DFT (LDA) run on manganese thiochromite (P-1, triclinic) finished: largest spin moment on one atom = 4.066 μB; vs experimental value: MnCr2S4 (Fd-3m): ordered moment 4.7 μB (powder, for Mn, 4.2 K, neutron diffraction)
DFT-PBEsol run on PrSCl (P4/nmm, tetragonal), +3.6% [110]/[001] shear strain finished: largest spin moment on one atom = 1.923 μB, shear stress = 1.245 GPa
BEEF-vdW run on SrCo2O3 (Cmmm, orthorhombic) (remark: doubtful) finished: largest spin moment on one atom = 1.280 μB
r²SCAN+rVV10 run on MgVO3(010) surface (Cmcm, orthorhombic), 5.1-Å-thick slab finished: largest spin moment on one atom = 0.762 μB
hybrid DFT (HSE06) run on VMoF6 (R-3, rhombohedral) finished: largest spin moment on one atom = 2.616 μB
DFT (r2SCAN) run on Rb2NaMnO4(010) surface (P21/m, monoclinic), 5.9-Å-thick slab finished: largest spin moment on one atom = 1.548 μB
hybrid DFT (HSE06) run on strontium iron niobate (Fm-3m, cubic) finished: largest spin moment on one atom = 4.229 μB
DFT (LDA) run on CoNi3Al2 (Pmmm, orthorhombic), parallel spin alignment finished: largest spin moment on one atom = 1.214 μB
r²SCAN+rVV10 run on KMnCO3F (P-6c2, hexagonal) (remark: not the ground state) finished: largest spin moment on one atom = 4.357 μB
HSE12s run on BaLaMn2S5 (P4/mmm, tetragonal) finished: largest spin moment on one atom = 4.287 μB
WC run on Ag2Cr2SiS6(010) surface (C2/m, monoclinic), 15.4-Å-thick slab (remark: not the ground state) finished: largest spin moment on one atom = 2.962 μB
PBEsol+U run on Ba2UMnS6 (Fm-3m), +1.5% uniaxial strain along [110] finished: largest spin moment on one atom = 4.209 μB